First-principles data

| crystal | space group | case | method | remark | result | measured |
|---|---|---|---|---|---|---|
| hcp Cd | P63/mmc, #194 | uniaxially strained by +0.8% along [0001] | PET-OMat-S (machine-learned potential) | - | lowest ω_opt(Γ) (< 0 if imaginary) 31.23 cm^-1 | - |
| LiPaN2 | R-3m, #166 | - | rev-vdW-DF2 | - | net spin moment 0.0 μB per atom | - |
| 4H-SiC crystal grown at 1200 °C (anion share 1) with B incorporated at 10^17 cm⁻³ | - | - | VASP (PBEsol) | in holes, at the solubility limit | common logarithm of the doping limit per cubic centimetre 17.72 | - |
| Cs3TaS4 | Cmc21, #36 | - | r2SCAN | - | E_f -1.5 eV/atom | - |
| LiGaGe | P63mc, #186 | - | WC | - | computed bandgap energy 0.0 eV | - |
| Ti2InC MAX phase | - | at 7.5 GPa | PBEsol | - | resistivity ρ at 300 K 10 μΩ cm | Ti2InC (P63/mmc) at ambient pressure: resistivity = 20 μΩ cm (polycrystal, 295 K) |
| Y2MgZn2 | P4/mbm, #127 | - | r2SCAN | - | net spin moment 0.0 μB per atom | - |
| KAu4Cd2 | I4/mmm, #139 | - | r2SCAN | - | net spin moment 0.0 μB per atom | - |
| RbNaSiF6 | P42/mmc, #131 | - | DD-r2SCANH with spin-orbit coupling | - | computed bandgap energy 14.2 eV | - |
| anhydrite (CaSO4) | Cmcm | - | G0W0@r2SCAN | - | minimum direct G0W0 band gap (r2SCAN starting point) 10.24 eV; Eg,dir − Eg (G0W0 on r2SCAN) 0.52 eV | - |
| MnSiF6 | P-31c | - | r2SCAN+U | the magnetic order is undecided | largest site-resolved magnetic moment 4.31 Bohr magnetons; net magnetization 0.00 T; energy of the lowest non-ferromagnetic order relative to the ferromagnetic state -0.5 meV per magnetic atom | - |
| TaCuGa | Cmcm, #63 | - | r2SCAN | - | net spin moment 0.0 μB per atom | - |
| TlAl4P3S2 | P-4m2 | - | rev-vdW-DF2 | - | E_f -0.8 eV/atom | - |
| ScAl2B6 | P6/mmm, #191 | - | r2SCAN | - | E_f -0.3 eV/atom | - |
| NaNCO | R3m, #160 | - | PBEsol | - | elastic stiffness coefficient c11 35.12 GPa; elastic stiffness coefficient c12 13.10 GPa; elastic stiffness coefficient c13 20.39 GPa; elastic stiffness coefficient c33 90.80 GPa; elastic stiffness coefficient c44 0.56 GPa | - |
| TiTcSb | I4/mmm | - | linear response in r2SCAN | - | EPC constant λ 0.58 | - |
| Ti3O | P-31c | - | r2SCAN+rVV10 | - | V/N 13 Å3/atom | volume = 13.72 Å³/atom (diffraction) |
| CaCN2 | R-3m | - | r2SCAN+rVV10 with independent particles and HSE06's gap, where absorption reaches 1 per μm | by direct transitions alone, 0.84 eV above the indirect gap | E(α = 1 μm⁻¹) 5.70 eV | - |
| Tl2Ni3S4 | Fmmm, #69 | - | r2SCAN | - | electronic dielectric constant 10.49; min. optical phonon freq. 27 cm^-1; highest Γ-point phonon frequency including LO–TO splitting 376 cm^-1; highest principal index of refraction 3.38; average Ni BEC -0.14 e | - |
| Li2MgTi2N4 | R3m, #160 | - | r2SCAN | - | crystallographic density Dx 3.60 g/cm^3; formation energy with respect to competing phases 158 meV per atom; atomisation energy per atom 4.94 eV/atom | - |
| Ga2AsSeBr | Pmn21 | - | r2SCAN | - | m*_DOS,e 0.20 m0; minimum directional electron effective mass 0.14 m0; largest principal value of the conduction-band effective mass tensor 0.28 m0; interband spacing to the next-higher band at the electron band edge 0.73 eV; DOS effective mass md* for holes 0.99 m0; smallest principal effective mass of holes 0.14 m0 | - |
| HfGeS | P4/nmm, #129 | - | r2SCAN | - | shear elastic modulus 89.5 GPa; Young's modulus E 220 GPa | - |
| LaBi2 | I4/mmm, #139 | - | r2SCAN+rVV10 | - | crystallographic density Dx 9.35 g/cm^3; atomisation energy per atom 3.87 eV/atom; N(EF) 0.74 per eV per atom | - |
| In2PAs | R-3m, #166 | - | PBEsol | - | E_f 0.0 eV/atom | - |
| TaMoAs2I2 | Cm | sheet, 2 layers | PBE+D3(BJ) | - | cleaving energy 0.9 J/m² | - |
| Cu2TeI | P4mm, #99 | - | r2SCAN+rVV10 | - | smallest eigenvalue of the plasma frequency tensor 0.66 eV; solar absorptance αs (flat surface) 63 %; localized surface plasmon resonance quality factor −ε1/ε2 at 633 nm 0.00; optical reflectance for 633 nm light 31 % | - |
| NaScS2 | R-3m | carriers: holes | a model fitted to full electron-phonon transport (PBEsol, on bands fitted to HSE06's, with spin-orbit coupling) | - | p-type PF_max (averaged over directions, model fitted to full electron-phonon matrix elements) 4.7 μW/(cm K²) | - |
| rock-salt NaF | Fm-3m | - | PET-MAD-S 1.6+D3(BJ) (machine-learned potential) | - | average lattice thermal conductivity at room temperature 24.22 W/m-K; mean κ_lat of the monoisotopic crystal at room temperature 24.22 W/m-K | thermal conductivity = 16.5 W/(m K) (300 K) |
| PbSiGe2 | Cm | - | RPBE | - | V/N 29 Å3/atom | - |
| Na5Mn5P4N | C2/m, #12 | - | r2SCAN | - | largest site-resolved magnetic moment 3.75 Bohr magnetons; net magnetization 0.00 T; energy of the lowest non-ferromagnetic order relative to the ferromagnetic state -570 meV per magnetic atom | - |
| Rb6Po2S | Pnma, #62 | - | r2SCAN+rVV10 | - | computed smallest valence-to-conduction band separation at the same k-point 1.86 eV | - |
| KClF | I4/mmm | - | HSE06 | - | computed bandgap energy 4.4 eV | - |